Calculated properties

Ga7P2As4Sb (R3m)
functional: DFT-PBEsol
second-order elastic constant C44: 37.34 GPa
Poisson's ratio (Voigt–Reuss–Hill average): 0.252
Vickers hardness (empirical model): 6.189 GPa
aggregate compressional wave velocity VP: 4.934 km/s
aggregate shear-wave velocity VS: 2.842 km/s
Debye temperature derived from elastic moduli: 331.8 K

BaCN2 (R-3c), vacancy on the nitrogen sublattice (VN), growth conditions giving the lowest defect formation energy
functional: r2SCAN with HSE06 band edges
remark: further charges may be stable; By its imaginary polar vibration the perfect crystal would distort at 0 K, and these numbers are for the undistorted form
defect formation energy at the valence band maximum (q = +1): -2.39 eV

BaF2Sr (R-3m), biaxially strained by +3% in the (0001) plane
functional: BLYP
lowest Γ-point phonon frequency excluding acoustic modes (imaginary reported as negative): 63.15 cm⁻¹

CrTi4 (I4/m), same cell size and shape as V4Cr
functional: OFR2
density of states within about 0.2 eV of the Fermi energy: 1.184 states/eV per atom

Al3Sc12Zn (P4/mmm)
functional: DFT-r2SCAN
Sc 3d contribution to N(EF) in states per eV per Sc atom: 0.97
Zn 3d contribution to N(EF) in states per eV per Zn atom: 0.016
Al 3p contribution to N(EF) in states per eV per Al atom: 0.18

Co2Cu3NiSn2 (Pm), -1% strain applied along the [001] axis
functional: PBEsol+DMFT
calculated E_gap: 0.00 eV

CrO4Zn (P2/c)
functional: PET-OMAD-S (machine-learned potential)
lowest Γ-point phonon frequency excluding acoustic modes (imaginary reported as negative): -67.98 cm⁻¹

CuAu-ordered CuInS2 (P-4m2), biaxially strained by -0.5% in the (001) plane
functional: DFT-HSE06
volume: 21.5 Å3/atom
measured: unstrained CuInS2 (I-42d): volume 21.20 Å³/atom (diffraction)